When Ac2Zn3P4 [P21/m] (no spin) is calculated with r2SCAN+rVV10, the calculated direct gap E_g^dir is 0.46 eV. We ran HSE06 on TlAg2GaF6 [R-3] and found that its calculated direct gap E_g^dir is 4.48 eV, its calculated band-gap energy (incl. SOC) is 4.35 eV and its calculated lowest direct bandgap including spin-orbit interaction is 4.37 eV. When CH₆LiN₅O₅ [P2₁/c, #14] is calculated with HSE06, the calculated direct gap E_g^dir is 4.74 eV and the calculated band-gap energy (incl. SOC) is 4.71 eV. When zircon dysprosium vanadate is calculated with PBE (remark: 4f levels left out), the calculated direct gap E_g^dir is 2.90 eV. In experiments on it, the band gap is 3.65 eV (powder, diffuse reflectance). When V4O3F9 [C2] is calculated with r2SCAN+U, the calculated direct gap E_g^dir is 0.98 eV. We ran HSE06 on LiSrAgGeS₄ [I-4, #82] and found that its calculated direct gap E_g^dir is 2.44 eV and its calculated band-gap energy (incl. SOC) is 2.43 eV. When Sr₂Zn₇F₁₈ [P-1, #2] is calculated with HSE06, the calculated direct gap E_g^dir is 6.69 eV and the calculated band-gap energy (incl. SOC) is 6.66 eV. When wurtzite zinc polonide is calculated with HSE06, the calculated direct gap E_g^dir is 0.54 eV and the calculated band-gap energy (incl. SOC) is 0.00 eV. When V₂SiO₇ [Pa-3, #205] is calculated with HSE06, the calculated direct gap E_g^dir is 3.92 eV. When Fr₂AmF₆ [P-3m1, #164] is calculated with HSE06, the calculated direct gap E_g^dir is 3.47 eV. When rock-salt barium telluride [Fm-3m, #225] (geometry: r2SCAN-rVV10) is calculated with mBJ, the calculated direct gap E_g^dir is 2.62 eV. When LaAl3(BO3)4 [R32] is calculated with HSE06, the calculated direct gap E_g^dir is 7.26 eV and the calculated band-gap energy (incl. SOC) is 7.07 eV.